Calculated properties

[r2SCAN] Zn3Si2S3 (R3m): magnetic moment = 0.0 μB/atom
[r²SCAN+rVV10] K3VO3S (P21/m): calculated band gap = 3.4 eV
[PBE] ZrTaOsIr (Cmcm): density = 15.50 g/cm³, energy above competing phases = -32 meV/atom, cohesive energy = 8.13 eV/atom, states at Fermi level = 0.30 per eV per atom
[r2SCAN] NaVO3 (R-3): formation energy = -2.5 eV/atom [experiment: NaVO3 (C2/c): formation enthalpy = -1145.8 kJ/mol, or -2.3751 eV/atom (298 K)]
[PBE] K2Ge2Se5 (P21/m), applied [001]–[010] shear of +4.5% (remark: doubtful: the k-points may have missed a band edge, or a crossing of bands): calculated band gap = 1.8 eV
[WC+SOC] Ti5NbRu6 (I4/mmm): density of states within about 0.4 eV of the Fermi level = 0.530 states/eV per atom
[r2SCAN] Li6NbPS8 (Pm): formation energy = -1.2 eV/atom
[r²SCAN+D4] Zr2Te3Cl4 (Cm): magnetic moment = 0.0 μB/atom
[r²SCAN, with a core hole] Li2NiSb (F-43m): mean Ni 2p3/2 binding energy with a core hole = 851.93 eV, range of the Ni 2p3/2 binding energies over the sites = 0.00 eV
[PBE] Ba2PbPtO6 (Fm-3m): bulk modulus = 86 GPa
[r²SCAN+rVV10] CsOH·4H2O (P1): formation energy = -1.2 eV/atom
[r²SCAN, from the optical spectrum] MgAuAl (F-43m): plasma energy of the free electrons = 7.79 eV
[r2SCAN] LiNi2OsO6 (Pmn21): largest atomic moment = 1.46 μB, magnetisation = 0.12 T, size of the spin polarisation at Fermi level = 98 %, lead of parallel spins over the best other order = -10.1 meV per magnetic atom
[GW (G₀W₀@r²SCAN)] In2TeSe2 (Cc), start: r²SCAN: calculated band gap = 1.9 eV
[revPBE] B2 RuSi: volume = 13 Å³/atom
[PBEsol] BaRu2P2 (I4/mmm): product of λ and the phonons' mean square energy = 149 meV², logarithmic mean energy of the phonons that couple = 18.8 meV
[r2SCAN] Cr2ReO6 (P42/mnm): largest atomic moment = 2.38 μB, magnetisation = 0.89 T [experiment: ordered moment = 1.63 μB (for Cr, 2 K, neutron powder diffraction)]
[r²SCAN+rVV10] AgScTe2 (P-3m1): volume = 26 Å³/atom
[GFN1-xTB (tight binding)] B1 TiC, applied [110]–[001] shear of +3.38% (remark: without LO-TO splitting): highest zone-center phonon = 383 cm-1
[r²SCAN+rVV10] BaSrPb (Pnma): shear modulus = 15.6 GPa, Young's modulus = 38.9 GPa
[r²SCAN+rVV10] K2TlBi2 (Pnma): density = 5.99 g/cm³, energy above competing phases = 29 meV/atom, cohesive energy = 2.22 eV/atom
[PBEsol] ZB GaAs (remark: without LO-TO splitting): highest zone-center phonon = 268 cm-1 [experiment: highest zone-centre phonon = 267.5 cm⁻¹ (zone-centre TO phonon)]
[r2SCAN] BaRu2O5Cl2 (C2): density = 4.67 g/cm³, energy above competing phases = 137 meV/atom, cohesive energy = 4.61 eV/atom
[r2SCAN] Ni3Cd2In (P6/mmm): shear modulus = 44 GPa, Young's modulus = 117 GPa
[LDA (VWN)] AlGaP2 (P-4m2) (remark: doubtful: it includes the strain energy of another functional's geometry): energy of mixing from AlP and GaP in the F-43m structure = 4.361 meV/atom
[r2SCAN] KY(CO3)2 (P312): calculated band gap = 4.7 eV
[r²SCAN+U] Ni4Co2U2O11 (I4/mmm): density = 7.07 g/cm³
[PBEsol] A-type La2O3, at 10 GPa: volume = 15 Å³/atom [experiment: La2O3 (Ia-3) at ambient pressure: volume = 18.62 Å³/atom (diffraction)]
[r2SCAN] EuCdSi (P63/mmc): volume = 25 Å³/atom
[r2SCAN] NbVRuC (P-6m2): formation energy = -0.4 eV/atom
[PBE] MgMoN2 (P63/mmc): calculated least direct gap = 1.63 eV
[r²SCAN+rVV10] Ba2InO3F (I4mm): density = 6.37 g/cm³, energy above competing phases = -20 meV/atom, cohesive energy = 5.24 eV/atom